Computed values

Measurements on unstrained ScNi5 (P6/mmm) find a volume of 12.34 Å³/atom (diffraction).
Q: What does DFT (PBEsol) give for ScNi₅ in F-43m, #216 (+0.8% isotropic strain within the (111) plane)?
A: The V/N is 12.0 Å³ per atom.

Q: What does r2SCAN with HSE06 band edges give for the Al interstitial in MgO (at the defect's most favorable μ limit) (remark: further charges may be stable)?
A: The midgap formation energy is 5.90 eV.

Task: estimate the r2SCAN+U shifted to the HSE06 gap result for NaCu2UCl8 in P-1.
Answer: n(0) 2.00, high-frequency dielectric constant 4.00, refractive index n (λ = 589 nm) 1.84, zero-frequency electronic birefringence Δn(0) 0.449, double refraction for 589 nm light 0.368 and threshold energy for direct absorption of 1 per micrometer 1.02 eV

Q: What does r2SCAN + SOC give for electron carriers in BaGe₂S₅ in Fd-3m, #227?
A: The absolute Seebeck coefficient S(T = 600 K) at doping level N = 1e+18 cm⁻³ is -679 μV K⁻¹, the absolute Seebeck coefficient S(T = 600 K) at doping level N = 1e+19 cm⁻³ is -481 μV K⁻¹, the absolute Seebeck coefficient S(T = 600 K) at doping level N = 1e+20 cm⁻³ is -283 μV K⁻¹ and the absolute Seebeck coefficient S(T = 600 K) at doping level N = 1e+21 cm⁻³ is -98 μV K⁻¹.

Task: estimate the r2SCAN+rVV10 result for Ag₃NbSe₄ in P-43m, #215.
Answer: magnetic moment 0.00 μ_B/atom

Task: estimate the DFT (r2SCAN) result for MoOs₄B₅ in P-6m2, #187.
Answer: formation energy -0.24 eV per atom

Q: What does HISS give for Be2Sn2PAs3 in C2?
A: The calculated energy gap is 1.62 eV.

Task: estimate the hybrid DFT (HSE06) result for V₃Fe in Pm-3n, #223 (-0.75% isotropic strain within the (001) plane).
Answer: lowest optical-branch frequency at the BZ center (negative for an imaginary mode) 179.1 cm^-1

Task: estimate the r2SCAN+D3(BJ) result for As incorporated on the Te sublattice (site 5 of 5) in Hf₃STe₅ in P3m1, #156 (1 out of 20).
Answer: a 3.890 Å, lattice parameter c 19.77 Å, ⟨d⟩ from the doped site to its 3 NNs 2.666 Å and relative change in mean atomic volume -1.720 %

Task: estimate the DFT (r2SCAN) result for Hf2Pd2GaSb in I-42d.
Answer: wavenumber ν̃ of the most intense IR line 186 cm^-1, intensity of the strongest infrared line 242 km/mol, sum of IR intensities 936 km/mol and highest longitudinal-optic (LO) polar mode frequency 214 cm^-1

Task: estimate the r2SCAN+rVV10 and r2SCAN result for SrAg₂SnSe₄ in I222, #23 (remark: signs depend on the cell's orientation).
Answer: d14 2.6 pC/N, d25 -0.7 pC/N and d36 -9.8 pC/N

Task: estimate the DFT (r2SCAN) result for NaBaYWO₆ in F-43m, #216.
Answer: energy offset between the first and second valence bands 0.00 eV

Task: estimate the DFT (r2SCAN) result for CaGdON in P4/mmm.
Answer: valence band effective density of states N_v at room temperature 6.3e+18 cm^-3, VB1–VB2 splitting in the spin channel of the VBM 0.00 eV and E_VBM − E_VBM(opposite spin) 0.80 eV

Task: estimate the r2SCAN+rVV10 result for amorphous Al67Si18Bi15 oxide (remark: a learned potential made the glass; this method failed its lab check; its conductivities tend to be low).
Answer: Allen–Feldman thermal conductivity κ_AF at T = 600 K 1.22 W/(m K)

Q: What does r2SCAN+rVV10 give for CuIn₂PSe₂ in I-4m2, #119 (evaluated at temperature T = 600 K)?
A: The cubic anharmonic force as a percentage of the harmonic force at classical thermal displacements is 29, the percentage contribution of four-phonon processes to the scattering of heat-carrying phonons is 35 and the percentage contribution of tunneling to thermal conductivity is 4.

Q: What does DFT (r2SCAN) give for Y₂Rh₅InAl₂ in P4/mbm, #127?
A: The Y 4d projected DOS at the Fermi level (states/eV per Y atom) is 0.37, the Rh 4d projected DOS at the Fermi level (states/eV per Rh atom) is 0.38, the In 5s projected DOS at the Fermi level (states/eV per In atom) is 0.044, the In 5p projected DOS at the Fermi level (states/eV per In atom) is 0.39 and the Al 3p projected DOS at the Fermi level (states/eV per Al atom) is 0.24.

Q: What does DFT (r2SCAN) give for PdCu₂Ga₃ in Pmc2₁, #26?
A: The palladium 4d occupation number per atom is 9.3, the DOS-weighted average of E − E_F over occupied Pd 4d states is -3.76 eV, the copper 3d occupation number per atom is 9.7, the DOS-weighted average of E − E_F over occupied Cu 3d states is -3.62 eV, the gallium 4s occupation number per atom is 1.2 and the DOS-weighted average of E − E_F over occupied Ga 4s states is -6.61 eV.

As measured, GaN (P63mc) has a thermal conductivity of 2 W/(cm K) (single crystal, 1e+18 carriers per cm³, in the basal plane, 298 K, n-type, laser flash). As measured, unstrained GaN (wurtzite, P63mc) has a thermal conductivity of 2.25 W/(cm K) (300 K) and a thermal conductivity of 225 W/(m K) (along c, low defect density, natural isotopes).
Task: estimate the DFT (r2SCAN) result for GaN (uniaxial [1-100] strain of -1.2%).
Answer: lowest optical-branch frequency at the BZ center (negative for an imaginary mode) 138.4 cm^-1, direction-averaged lattice contribution to the thermal conductivity at room temperature 243.0 W/(m K), κ_L perpendicular to c at room temperature 243.8 W/(m K), κ_L,c(300 K) 241.2 W/(m K) and κ_l,avg (300 K, no isotope scattering) 336.5 W/(m K)

Q: What does MACE-MPA-0 (machine-learned potential) give for LaSnO₂Br in Fmm2, #42?
A: The V/N is 20.5 Å³ per atom.

Task: estimate the r2SCAN+rVV10 with HSE06 band edges result for bcc V(100) on a rhombohedral CuRhO₂(01-12) substrate (remark: this method failed a lab check: a barrier's change between two metals on one substrate).
Answer: Schottky barrier height for electrons 1.04 eV and Schottky barrier height for holes 1.25 eV

Q: What does DFT (PBEsol) give for La₂PtCu in Amm2, #38 (-1.2% isotropic strain within the (100) plane) (remark: without LO-TO splitting)?
A: The highest optical phonon frequency at Γ is 138 cm^-1.

Task: estimate the DFT (r2SCAN) result for Y₃Pd₃Al₈ in C2/m, #12.
Answer: Drude plasma energy ħΩ_p 3.06 eV, rms Fermi velocity ⟨v_F²⟩^(1/2) 4.53 ×10⁵ m/s, figure of merit ρ_0λ 25.3 ×10⁻¹⁶ Ω m², plasma frequency along the direction where it is lowest 2.55 eV, highest plasma frequency ω_p in any direction 3.82 eV and ρ_0λ along the best axis 16.4 ×10⁻¹⁶ Ω m²

Q: What does r2SCAN+rVV10 give for Y2Ru in I4/mmm (remark: metallic, and in good metals electrons carry most of the heat)?
A: The Pugh's ratio B/G is 2.07, the compressional wave velocity is 4.14 km s⁻¹, the transverse sound velocity is 2.24 km s⁻¹, the average sound velocity is 2.50 km s⁻¹, the Debye temperature (Θ_D) is 255 K and the minimum phonon thermal conductivity is 0.56 W/(m K).

Task: estimate the DFT (r2SCAN) result for Ca₂Pd₃Al₉ in Cmcm, #63.
Answer: reflectivity for light of wavelength 450 nm 59 %, reflectivity for light of wavelength 550 nm 59 %, reflectivity for light of wavelength 633 nm 58 % and reflectivity for light of wavelength 650 nm 58 %

Task: estimate the r2SCAN+rVV10 with HSE06 band edges result for I incorporated on the Te sublattice in ZnTe (remark: further charges may be stable).
Answer: E(-/+) - E_VBM 2.25 eV and E_CBM - E(-/+) 0.07 eV

Q: What does MACE-MPA-0 (machine-learned potential) give for SnPb₂SSe₂ in P-3m1, #164?
A: The lowest optical-branch frequency at the BZ center (negative for an imaginary mode) is 36.11 cm^-1.

Task: estimate the DFT (r2SCAN) result for stillwellite-type SrBPO₅.
Answer: wavenumber ν̃ of the most intense IR line 955 cm^-1, intensity of the strongest infrared line 1255 km/mol, sum of IR intensities 6161 km/mol and highest longitudinal-optic (LO) polar mode frequency 1268 cm^-1

Q: What does r2SCAN+rVV10 give for Rb2MgCl4 in I4/mmm?
A: The formation energy is -2.31 eV per atom.

Task: estimate the DFT (r2SCAN) result for Pd₆AuIn₂ in C2/m, #12.
Answer: electronic density of states N(E_F) with SO coupling 0.40 per eV per atom

Task: estimate the r2SCAN+rVV10 result for a cubic ScPd₃(110)/orthorhombic Ti₃B₄(001) junction.
Answer: work of separation W_sep 3.81 J/m^2, minimum atom–atom distance between film and substrate 2.30 Å and junction contact potential 0.69 eV

Q: What does DFT (r2SCAN) give for the (10-10) surface of CaGe2 in P63mc (ending in half a plane of Ge over CaGe)?
A: The change in distance of the outermost Ge atoms from the slab midplane on relaxation is -0.43 Å.

Q: What does DFT (r2SCAN) give for Ge incorporated on the La sublattice paired with Hf incorporated on the La sublattice in hexagonal La₂O₃?
A: The metastable E(+/2+) - E_VBM is 3.17 eV.